Calculated properties

When RuO2 [C2/m] is calculated with PBEsol+DMFT, the Sommerfeld parameter γ is 7.167 mJ/(mol K²). Experimentally, RuO2 (P42/mnm) has a Sommerfeld coefficient of 5.13 mJ/(mol K²) (from 1.1 to 10 K, from the heat capacity, on a single crystal).
When the (110) surface of Fe2Al [I4/mmm] (10.1 Å film) is calculated with PBEsol+DMFT, the Sommerfeld parameter γ is 78.09 mJ/(mol K²).
When monoclinic FePtTe4 [No. 10] is calculated with PBEsol+DMFT, the Sommerfeld parameter γ is 20.706 mJ/(mol K²).
When cubic W3V [No. 225] is calculated with PBEsol+DMFT, the Sommerfeld parameter γ is 4.428 mJ/(mol K²).
When orthorhombic GdPd2Si2 [No. 69] is calculated with PBEsol+DMFT, the Sommerfeld parameter γ is 4.880 mJ/(mol K²).
We ran PBEsol+DMFT on cubic Ta15Ru [No. 221] and found that its Sommerfeld parameter γ is 45.62 mJ/(mol K²).
When monoclinic CoIrGe2 [No. 4] is calculated with PBEsol+DMFT, the Sommerfeld parameter γ is 1.896 mJ/(mol K²).
When orthorhombic Mn6GaSn2Si3 [No. 65] (pressurized to 8 GPa) is calculated with PBEsol+DMFT, the Sommerfeld parameter γ is 69.12 mJ/(mol K²).
When MgLa2FeSe3S3 [R3] is calculated with PBEsol+DMFT, the Sommerfeld parameter γ is 69.84 mJ/(mol K²).
When rhombohedral Co2SSe2 [No. 166] (in the unit cell of Mn2SSe2) is calculated with PBEsol+DMFT, the Sommerfeld parameter γ is 7.610 mJ/(mol K²).
When orthorhombic Fe3NiB2 [No. 42] is calculated with PBEsol+DMFT, the Sommerfeld parameter γ is 96.36 mJ/(mol K²).
We ran PBEsol+DMFT on rhombohedral Co5Cu3 [No. 166] (under biaxial strain of +2.25% in the (0001) plane) and found that its Sommerfeld parameter γ is 188.24 mJ/(mol K²).
We ran PBEsol+DMFT on Ca2NiPtGa [Imm2] and found that its Sommerfeld parameter γ is 5.415 mJ/(mol K²).
We ran PBEsol+DMFT on tetragonal Ti4MnAu3 [No. 123] and found that its Sommerfeld parameter γ is 25.784 mJ/(mol K²).
We ran PBEsol+DMFT on tetragonal WRh [No. 123] and found that its Sommerfeld parameter γ is 2.334 mJ/(mol K²).
When zinc-blende cobalt mononitride (CoN) is calculated with PBEsol+DMFT, the Sommerfeld parameter γ is 5.124 mJ/(mol K²).
When tetragonal TiPt2Al [No. 123] is calculated with PBEsol+DMFT, the Sommerfeld parameter γ is 8.640 mJ/(mol K²).
We ran PBEsol+DMFT on Ca2RuZn3 [R-3m] and found that its Sommerfeld parameter γ is 7.194 mJ/(mol K²).
We ran PBEsol+DMFT on tetragonal HfMo5 [No. 123] and found that its Sommerfeld parameter γ is 7.356 mJ/(mol K²).
We ran PBEsol+DMFT on rhombohedral Co2AgCu (11-20) [No. 166] (5.2 Å thick film) and found that its Sommerfeld parameter γ is 81.52 mJ/(mol K²).
When hexagonal NbCrSi [No. 189] is calculated with PBEsol+DMFT, the Sommerfeld parameter γ is 4.965 mJ/(mol K²).
We ran PBEsol+DMFT on orthorhombic TiIn [No. 51] and found that its Sommerfeld parameter γ is 8.182 mJ/(mol K²).
When tetragonal ZrMoN [No. 129] (uniaxially strained by -0.5% along [110]) is calculated with PBEsol+DMFT, the Sommerfeld parameter γ is 2.988 mJ/(mol K²).
We ran PBEsol+DMFT on cubic CrFeCoGa (110) [No. 216] (4.0 Å thick film) and found that its Sommerfeld parameter γ is 21.692 mJ/(mol K²).